NbVO5 (Pnma) | DFT-r2SCAN | shear modulus 43.1 GPa | Young's modulus of elasticity 115 GPa | Poisson's ratio 0.33 | crystal density 3.22 g/cm3 | inverse volume compressibility 114 GPa | universal anisotropy index A^U 0.30
AcSBr (R-3m) | r2SCAN+rVV10 | shear modulus 19 GPa | Young's modulus of elasticity 50 GPa
SrGeSe2 (P2_1/c) | r2SCAN+rVV10 | shear modulus 15 GPa | Young's modulus of elasticity 38 GPa
RhPt3Al4 (R3) | DFT-r2SCAN | shear modulus 71.1 GPa | Young's modulus of elasticity 191 GPa | Poisson's ratio 0.34 | crystal density 11.5 g/cm3 | inverse volume compressibility 201 GPa | universal anisotropy index A^U 0.01
La4GeAs2 (I-42d) | r2SCAN+rVV10 | shear modulus 30.3 GPa | Young's modulus of elasticity 78.4 GPa | Poisson's ratio 0.29 | crystal density 6.57 g/cm3 | inverse volume compressibility 63.3 GPa | universal anisotropy index A^U 0.12
Sr8CaCu7F32 (Immm) | r2SCAN+U | shear modulus 26 GPa | Young's modulus of elasticity 69 GPa
Ti4AlCN2 (P63/mmc) | DFT-r2SCAN | shear modulus 157 GPa | Young's modulus of elasticity 376 GPa | Poisson's ratio 0.19 | crystal density 4.69 g/cm3 | inverse volume compressibility 205 GPa | universal anisotropy index A^U 0.03
Sr3Ag2Sn3 (Cmcm) | DFT-r2SCAN | shear modulus 26.4 GPa | Young's modulus of elasticity 65.8 GPa | Poisson's ratio 0.25 | crystal density 5.93 g/cm3 | inverse volume compressibility 42.9 GPa | universal anisotropy index A^U 0.09
Mg4P2O (I4/mmm) | DFT-r2SCAN | shear modulus 62.1 GPa | Young's modulus of elasticity 152 GPa | Poisson's ratio 0.22 | crystal density 2.68 g/cm3 | inverse volume compressibility 90.7 GPa | universal anisotropy index A^U 0.08
TiPt7Si2 (I4/mmm) | DFT-r2SCAN | shear modulus 94.3 GPa | Young's modulus of elasticity 250 GPa | Poisson's ratio 0.33 | crystal density 16 g/cm3 | inverse volume compressibility 240 GPa | universal anisotropy index A^U 0.36
Ca(OH)Cl (P63mc) | DFT-r2SCAN | shear modulus 22 GPa | Young's modulus of elasticity 57 GPa
ruthenium monoboride (I4_1md) | DFT-r2SCAN | shear modulus 148 GPa | Young's modulus of elasticity 383 GPa | Poisson's ratio 0.30 | crystal density 9.18 g/cm3 | inverse volume compressibility 318 GPa | universal anisotropy index A^U 0.34 [lab value: RuB (P-6m2): bulk modulus 261 GPa (powder)]
Y3Rh2Ge4 (C2/m) | DFT-r2SCAN | shear modulus 54.8 GPa | Young's modulus of elasticity 140 GPa | Poisson's ratio 0.28 | crystal density 7.13 g/cm3 | inverse volume compressibility 106 GPa | universal anisotropy index A^U 0.63
Cr2Ti7O17 (P-1) | r2SCAN+U | shear modulus 113 GPa | Young's modulus of elasticity 289 GPa | Poisson's ratio 0.27 | crystal density 4.38 g/cm3 | inverse volume compressibility 208 GPa | universal anisotropy index A^U 0.77
Y2CuAl3 (Cm) | DFT-r2SCAN | shear modulus 56.5 GPa | Young's modulus of elasticity 138 GPa | Poisson's ratio 0.22 | crystal density 4.40 g/cm3 | inverse volume compressibility 81.4 GPa | universal anisotropy index A^U 0.20
Mg2MnSnO6 (R3) | DFT-r2SCAN | shear modulus 92 GPa | Young's modulus of elasticity 235 GPa
La4FeRu3As4O4 (P-42m) | DFT-r2SCAN | shear modulus 51.2 GPa | Young's modulus of elasticity 131 GPa | Poisson's ratio 0.28 | crystal density 7.31 g/cm3 | inverse volume compressibility 96.6 GPa | universal anisotropy index A^U 0.52
titanium(IV) carbonate (P2_1/c) | DFT-r2SCAN | shear modulus 26.9 GPa | Young's modulus of elasticity 64.9 GPa | Poisson's ratio 0.21 | crystal density 2.67 g/cm3 | inverse volume compressibility 20.6 GPa | universal anisotropy index A^U 7.6
Y6BS5 (C2/m) | DFT-r2SCAN | shear modulus 61.4 GPa | Young's modulus of elasticity 151 GPa | Poisson's ratio 0.23 | crystal density 4.63 g/cm3 | inverse volume compressibility 92.1 GPa | universal anisotropy index A^U 0.59
BaY4In5 (P4/mmm) | DFT-r2SCAN | shear modulus 20.2 GPa | Young's modulus of elasticity 53.5 GPa | Poisson's ratio 0.32 | crystal density 6.20 g/cm3 | inverse volume compressibility 50.6 GPa | universal anisotropy index A^U 7.1
Ba3In4Bi4 (Immm) | r2SCAN+rVV10 | shear modulus 11.5 GPa | Young's modulus of elasticity 31.1 GPa | Poisson's ratio 0.35 | crystal density 7.35 g/cm3 | inverse volume compressibility 34.1 GPa | universal anisotropy index A^U 1.2
beta-PtO2 (Pnnm) | DFT-r2SCAN | shear modulus 99.3 GPa | Young's modulus of elasticity 261 GPa | Poisson's ratio 0.32 | crystal density 11.7 g/cm3 | inverse volume compressibility 234 GPa | universal anisotropy index A^U 1.8 [lab value: PtO2 (Pa-3): bulk modulus 314 GPa; PtO2 (phase not stated): density 10200 kg/m³ (298 K)]
SrGeSeO6 (P312) | DFT-r2SCAN | shear modulus 62.0 GPa | Young's modulus of elasticity 159 GPa | Poisson's ratio 0.28 | crystal density 4.91 g/cm3 | inverse volume compressibility 113 GPa | universal anisotropy index A^U 1.3
Y3PTe2 (C2/m) | r2SCAN+rVV10 | shear modulus 44.1 GPa | Young's modulus of elasticity 110 GPa | Poisson's ratio 0.25 | crystal density 5.71 g/cm3 | inverse volume compressibility 72.9 GPa | universal anisotropy index A^U 1.1